Hydrogen (H)'s electron affinity is 0.75 eV.

What is the electron affinity of helium (He)? It is zero or negative, since the atom doesn't bind an extra electron.

In the gas phase, lithium (Li) has an electron affinity of 0.62 eV as a free atom.

The electron affinity of beryllium (Be) is not positive, as its atom forms no stable anion.

For boron (B), the electron affinity is 0.28 eV.

The element carbon (C) has an electron affinity of 1.26 eV.